First-principles data

## C<sub>6</sub>H<sub>20</sub>CuN<sub>10</sub> (P-1, No. 2)
r2SCAN+rVV10 shifted to the HSE06 gap results
refractive index at long wavelengths: 1.69
electronic permittivity: 2.86
refractive index at 589 nm: 1.72
birefringence at long wavelengths: 0.335
birefringence at 589 nm: 0.363
Abbe number: 38

## Ce<sub>3</sub>ThO<sub>8</sub> (Pm-3m, No. 221)
r2SCAN shifted to the HSE06 gap results
refractive index at long wavelengths: 2.32
electronic permittivity: 5.38
refractive index at 589 nm: 2.44
Abbe number: 14
onset of direct absorption at 1 per μm: 3.64 eV
theoretical onset above band gap: 0.34 eV

## NaBrF<sub>6</sub> (C2/m, No. 12)
r2SCAN+rVV10 shifted to the HSE06 gap results
refractive index at long wavelengths: 1.73
electronic permittivity: 3.01
refractive index at 589 nm: 1.78
birefringence at long wavelengths: 0.049
birefringence at 589 nm: 0.054
Abbe number: 21

## K2Li2CeS4 (C2/m)
r2SCAN shifted to the HSE06 gap results
refractive index at long wavelengths: 2.15
electronic permittivity: 4.62
refractive index at 589 nm: 2.34
birefringence at long wavelengths: 0.139
birefringence at 589 nm: 0.230
onset of direct absorption at 1 per μm: 2.59 eV

## C<sub>26</sub>H<sub>20</sub>N<sub>6</sub>O<sub>12</sub> (P-1, No. 2)
r2SCAN+rVV10 shifted to the HSE06 gap results
refractive index at long wavelengths: 1.81
electronic permittivity: 3.28
refractive index at 589 nm: 1.88
birefringence at long wavelengths: 0.392
birefringence at 589 nm: 0.442
Abbe number: 16

## MgCoCm<sub>2</sub>O<sub>6</sub> (P2<sub>1</sub>/c, No. 14)
r2SCAN+U shifted to the HSE06 gap results
refractive index at long wavelengths: 2.39
electronic permittivity: 5.70
refractive index at 589 nm: 2.57
birefringence at long wavelengths: 0.036
birefringence at 589 nm: 0.067
onset of direct absorption at 1 per μm: 2.67 eV

## Na<sub>2</sub>PdCl<sub>6</sub> (P2<sub>1</sub>/c, No. 14)
r2SCAN shifted to the HSE06 gap results
refractive index at long wavelengths: 2.11
electronic permittivity: 4.45
refractive index at 589 nm: 2.33
birefringence at long wavelengths: 0.021
birefringence at 589 nm: 0.035
Abbe number: 4.8

## RuBrF<sub>3</sub> (Cmmm, No. 65)
r2SCAN+rVV10 shifted to the HSE06 gap results
refractive index at long wavelengths: 2.07
electronic permittivity: 4.28
refractive index at 589 nm: 2.20
birefringence at long wavelengths: 0.209
birefringence at 589 nm: 0.245
onset of direct absorption at 1 per μm: 2.78 eV

## C<sub>12</sub>H<sub>10</sub>ClN<sub>3</sub>O<sub>4</sub> (P-1, No. 2)
r2SCAN+rVV10 shifted to the HSE06 gap results
refractive index at long wavelengths: 1.84
electronic permittivity: 3.39
refractive index at 589 nm: 1.91
birefringence at long wavelengths: 0.359
birefringence at 589 nm: 0.415
Abbe number: 15

## C<sub>20</sub>H<sub>36</sub>N<sub>4</sub>O<sub>4</sub>P<sub>2</sub>S<sub>4</sub> (P-1, No. 2)
r2SCAN+rVV10 shifted to the HSE06 gap results
refractive index at long wavelengths: 1.74
electronic permittivity: 3.04
refractive index at 589 nm: 1.80
birefringence at long wavelengths: 0.273
birefringence at 589 nm: 0.345
Abbe number: 16

## Na<sub>3</sub>BO<sub>3</sub> (P2<sub>1</sub>/c, No. 14)
r2SCAN shifted to the HSE06 gap results
refractive index at long wavelengths: 1.52
electronic permittivity: 2.31
refractive index at 589 nm: 1.53
birefringence at long wavelengths: 0.028
birefringence at 589 nm: 0.030
Abbe number: 53

## CaAgCl<sub>4</sub> (I4<sub>1</sub>md, No. 109)
r2SCAN+rVV10 shifted to the HSE06 gap results
refractive index at long wavelengths: 2.19
electronic permittivity: 4.78
refractive index at 589 nm: 3.09
birefringence at long wavelengths: 0.043
birefringence at 589 nm: 0.449
onset of direct absorption at 1 per μm: 1.72 eV

## La<sub>4</sub>N<sub>2</sub>S<sub>3</sub> (Pnnm, No. 58)
r2SCAN shifted to the HSE06 gap results
refractive index at long wavelengths: 2.48
electronic permittivity: 6.15
refractive index at 589 nm: 2.65
birefringence at long wavelengths: 0.035
birefringence at 589 nm: 0.044
onset of direct absorption at 1 per μm: 2.62 eV

## Nd2GeCl2 (P-3m1)
r2SCAN+rVV10 shifted to the HSE06 gap results
refractive index at long wavelengths: 3.57
electronic permittivity: 12.7
refractive index at 589 nm: 1.94
birefringence at long wavelengths: 1.135
birefringence at 589 nm: 1.756
onset of direct absorption at 1 per μm: 0.79 eV

## TlSb3S5 (P21/c)
r2SCAN+rVV10 shifted to the HSE06 gap results
refractive index at long wavelengths: 3.16
electronic permittivity: 9.97
refractive index at 589 nm: 3.82
birefringence at long wavelengths: 0.416
birefringence at 589 nm: 0.780
onset of direct absorption at 1 per μm: 2.21 eV

## NaNi2RuO6 (R3)
r2SCAN+U shifted to the HSE06 gap results
refractive index at long wavelengths: 2.93
electronic permittivity: 8.58
refractive index at 589 nm: 4.07
birefringence at long wavelengths: 0.238
birefringence at 589 nm: 0.565
onset of direct absorption at 1 per μm: 2.15 eV

## GaAsO<sub>4</sub> (Cmcm, No. 63)
r2SCAN shifted to the HSE06 gap results
refractive index at long wavelengths: 1.83
electronic permittivity: 3.35
refractive index at 589 nm: 1.85
birefringence at long wavelengths: 0.040
birefringence at 589 nm: 0.037
Abbe number: 46

## Y2MgMnO6 (P21/c)
r2SCAN+U shifted to the HSE06 gap results
refractive index at long wavelengths: 2.11
electronic permittivity: 4.44
refractive index at 589 nm: 2.17
birefringence at long wavelengths: 0.034
birefringence at 589 nm: 0.038
Abbe number: 25

## Rb2Pb2TeO6 (C2/m)
r2SCAN shifted to the HSE06 gap results
refractive index at long wavelengths: 1.99
electronic permittivity: 3.97
refractive index at 589 nm: 2.07
birefringence at long wavelengths: 0.183
birefringence at 589 nm: 0.210
onset of direct absorption at 1 per μm: 3.69 eV

## Ni<sub>2</sub>CrTi<sub>3</sub>(PO<sub>4</sub>)<sub>6</sub> (R3, No. 146)
r2SCAN+U shifted to the HSE06 gap results
refractive index at long wavelengths: 1.89
electronic permittivity: 3.58
refractive index at 589 nm: 1.78
birefringence at long wavelengths: 0.206
birefringence at 589 nm: 0.189
onset of direct absorption at 1 per μm: 1.45 eV

## C<sub>17</sub>H<sub>12</sub>ClN<sub>3</sub>O<sub>5</sub> (P-1, No. 2)
r2SCAN+rVV10 shifted to the HSE06 gap results
refractive index at long wavelengths: 1.88
electronic permittivity: 3.53
refractive index at 589 nm: 2.00
birefringence at long wavelengths: 0.573
birefringence at 589 nm: 0.782
onset of direct absorption at 1 per μm: 2.94 eV

## Ba2PoO5 (C2/c)
r2SCAN shifted to the HSE06 gap results
refractive index at long wavelengths: 2.05
electronic permittivity: 4.19
refractive index at 589 nm: 2.14
birefringence at long wavelengths: 0.017
birefringence at 589 nm: 0.028
Abbe number: 13

## TlPt<sub>2</sub>S<sub>3</sub> (R-3m, No. 166)
r2SCAN shifted to the HSE06 gap with spin–orbit coupling results
refractive index at long wavelengths: 3.50
electronic permittivity: 12.3
refractive index at 589 nm: 4.34
birefringence at long wavelengths: 0.211
birefringence at 589 nm: 0.518
onset of direct absorption at 1 per μm: 1.38 eV

## TlSnBr<sub>3</sub> (R3c, No. 161)
r2SCAN+rVV10 shifted to the HSE06 gap results
refractive index at long wavelengths: 2.25
electronic permittivity: 5.04
refractive index at 589 nm: 2.39
birefringence at long wavelengths: 0.064
birefringence at 589 nm: 0.073
Abbe number: 11

## SrPr2Se4 (I-42d)
r2SCAN+rVV10 shifted to the HSE06 gap results
refractive index at long wavelengths: 2.75
electronic permittivity: 7.54
refractive index at 589 nm: 3.01
birefringence at long wavelengths: 0.000
birefringence at 589 nm: 0.006
onset of direct absorption at 1 per μm: 2.79 eV

## C<sub>6</sub>H<sub>16</sub>ClN (P31c, No. 159)
r2SCAN+rVV10 shifted to the HSE06 gap results
refractive index at long wavelengths: 1.58
electronic permittivity: 2.48
refractive index at 589 nm: 1.59
birefringence at long wavelengths: 0.008
birefringence at 589 nm: 0.009
Abbe number: 63

## CaAl<sub>4</sub>O<sub>7</sub> (Pmn2<sub>1</sub>, No. 31)
r2SCAN shifted to the HSE06 gap results
refractive index at long wavelengths: 1.59
electronic permittivity: 2.53
refractive index at 589 nm: 1.61
birefringence at long wavelengths: 0.013
birefringence at 589 nm: 0.014
Abbe number: 57
observed: CaAl4O7 (C2/c): refractive index = 1.64 (single crystal, approximate, 0.4% Nd); CaAl4O7 (monoclinic, C2/c): size of the birefringence = 0.035 (single crystal, at 589 nm)

## AgSc(SO<sub>4</sub>)<sub>2</sub> (C2/m, No. 12)
r2SCAN shifted to the HSE06 gap results
refractive index at long wavelengths: 1.66
electronic permittivity: 2.77
refractive index at 589 nm: 1.68
birefringence at long wavelengths: 0.018
birefringence at 589 nm: 0.019
Abbe number: 57

## NiAlW<sub>2</sub>O<sub>8</sub> (P1, No. 1)
r2SCAN+U shifted to the HSE06 gap results
refractive index at long wavelengths: 2.41
electronic permittivity: 5.79
refractive index at 589 nm: 2.36
birefringence at long wavelengths: 0.111
birefringence at 589 nm: 0.245
onset of direct absorption at 1 per μm: 1.35 eV

## β-Ge3N4 (P63/m)
r2SCAN shifted to the HSE06 gap results
refractive index at long wavelengths: 2.09
electronic permittivity: 4.35
refractive index at 589 nm: 2.13
birefringence at long wavelengths: 0.026
birefringence at 589 nm: 0.026
Abbe number: 35
observed: Ge3N4 (Fd-3m): refractive index = 2.4 (Brillouin scattering combined with laser ultrasonics)

## ordered ZnSe<sub>0.2</sub>S<sub>0.8</sub> (I-4m2, No. 119)
r2SCAN shifted to the HSE06 gap results
refractive index at long wavelengths: 2.32
electronic permittivity: 5.40
refractive index at 589 nm: 2.43
birefringence at long wavelengths: 0.001
birefringence at 589 nm: 0.000
Abbe number: 17

## LuNpO<sub>4</sub> (P4/mmm, No. 123)
r2SCAN shifted to the HSE06 gap results
refractive index at long wavelengths: 2.43
electronic permittivity: 5.91
refractive index at 589 nm: 2.64
birefringence at long wavelengths: 0.321
birefringence at 589 nm: 0.519
onset of direct absorption at 1 per μm: 2.85 eV